Formula  Space group  Case  Method  Remark  Calculated band gap [eV]  observed
Hf6ZnBi2  P-62m  -  r2SCAN+SOC  -  0.00  -
ordered Na0.5Li0.5BeP  P-3m1  -  HSE06  -  2.25  -
AgTaWO6  R3  -  HSE06  -  3.17  -
K2UNp2S6  C2/m  -  HSE06  -  2.05  -
RbKAgSb  P21/m  -  HSE06  -  1.69  -
Ni2AgCuIn2  P3m1  -  LDA  -  0.00  -
LaNi2Ga5  Immm  -  r2SCAN+rVV10  -  0.00  -
PbAc2Br2  R-3m  -  HSE06  -  0.70  -
OsTe2  Pa-3  on the r2SCAN structure  GLLB-SC  -  0.43  -
Ag2SnSTe2  Cmc2_1  -  HSE06  -  0.57  -
Tl2LaP2S7  C2/m  -  HSE06  -  3.06  -
Ba3SrFe2Se9  P3m1  -  TM  not the ground state  0.00  -
La3MgP2N6  P-3m1  -  r2SCAN  -  0.00  -
Ruddlesden–Popper Sr4Cr3O10  -  -  r2SCAN  not the ground state  0.00  -
ordered Cs2MgPbAs1.5P0.5  Fmm2  -  WC  -  0.00  -
strontium chromate  I4_1/a  -  GW (G0W0 from r2SCAN)  -  4.76  SrCrO4 (P21/c): optical gap = 2.45 eV (taken as an indirect gap, at an unstated temperature, by optical absorption, on a single crystal)
LiSiO(OH)3  Pc  -  HSE06  -  7.00  -
C9H13F6N2O2PRu  P1  -  HSE06  -  4.55  -
ScHfTi2N4  P2/m  -  r2SCAN  -  0.00  -
Cs3AuSn4  P-4m2  -  r2SCAN  -  0.58  -
TiNb2Mo6  P-1  (010) surface, slab thickness = 13.3 Å  HSE06  -  0.00  -
ordered WSTe0.5Se0.5  Imm2  -  r2SCAN-L  -  0.00  -
KS  P63/mmc  -  DD-RSH-CAM  -  4.27  -
TlMgAsO4·6H2O  Pmn2_1  -  HSE06  -  6.04  -
MgAuCl3  R-3  -  MGGAC  -  3.22  -
Sc5SiTe4  I4/m  +1.5% (001) biaxial strain  PBEsol  -  0.00  -
niobium trisulfide  Cmcm  -  HSE06  -  0.00  NbS3 (type II, P21/m): band gap = 0.38 eV (Peierls gap 2Δ of the charge-density-wave state)
CrPd4Au  Pmmm  -  r2SCAN  -  0.00  -
CsFe(SO4)2  P-3m1  -  HSE06  -  3.32  -
AgSbCl6  C2/m  -  HSE06  -  2.02  -
TaNb2VN4  P-6m2  (11-20) surface, 4.3 Å film  HSE06  -  0.00  -
PtAlF6  C2/m  -  r2SCAN+rVV10  -  0.00  -